Computed values

| Formula | Space group | Functional | Energy of Mn²⁺'s emission [eV] |
|---|---|---|---|
| SrLaMgSbO6 | P2_1 | a hybrid's calculation of manganese's light (HSE06 ΔSCF on r²SCAN+U's structure, scaled to measurement) | 1.87 |